formula, space group, system, theory, atomic volume [Å3/atom], experiment
Al2Bi2CaO7, R32, -, r²SCAN, 15.6, -
NiPd2CoFe2, Amm2, -1.5% uniaxial strain along [010], EAM (force field), 12.7, -
CaNiGe2O6, C2/c, -, r2SCAN+U, 11.8, -
AlGaCu, F-43m, -, r²SCAN, 15.6, -
K2Be(SO4)2, P3, -, HSE, 15.6, -
GaP (gallium(III) phosphide), -, +0.8% biaxial strain in the (001) plane, GFN1-xTB (tight binding), 22.7, unstrained GaP (F-43m): volume = 20.24 Å³/atom (diffraction)
Hg3Tl2Se3S, Cc, -, r2SCAN+rVV10, 27.2, -
ZnY2O2Cl4, P-4m2, -, r2SCAN+rVV10, 19.8, -
In2Tl3Cl7, P-1, -, optB86b-vdW, 29.3, -
ScAgO2, P63/mmc, -, DFT-LDA, 13.0, -
CoRuBe6, P4/mmm, -, r²SCAN, 8.8, -
Y6Cu3I25, Cm, -, r2SCAN+rVV10, 42.0, -
breithauptite (NiSb), P63/mmc, -, GGA-PBEsol, 16.8, volume = 17.28 Å³/atom (diffraction)
PbAgLi2, F-43m, -, GGA-PBEsol, 18.1, volume = 18.61 Å³/atom (diffraction)
MgCu2-type lanthanum dialuminide, -, -, MACE-MPA-0 (machine-learned potential), 22.4, -
Al2VO4(PO4), P1, -, GGA-PBEsol, 15.1, -
PdSn3, Cmce, -, GGA-PBE, 23.7, volume = 22.45 Å³/atom (diffraction)
famatinite Cu3SbS4, I-42m, -, HSE, 19.7, volume = 19.55 Å³/atom (diffraction)
PtFr6S2, P-3m1, -, r2SCAN+rVV10, 46.0, -
β-SbO2, C2/c, -, r²SCAN, 12.9, volume = 12.66 Å³/atom (diffraction)
NiBa2LiO4, I-4, -, r2SCAN+U, 15.2, -
marcasite-type OsP2, Pnnm, -, r²SCAN, 14.8, "volume = 14.45 Å³/atom (120 K, diffraction)"
AlB2-type vanadium diboride, P6/mmm, at 5 GPa, PET-OMAD-S (machine-learned potential), 7.5, VB2 (P6/mmm) at ambient pressure: volume = 7.82 Å³/atom (diffraction)
KCdF3 (potassium cadmium fluoride), R-3c, -, vdW-DF3-opt2, 16.4, KCdF3 (Pnma): volume = 16.13 Å³/atom (diffraction)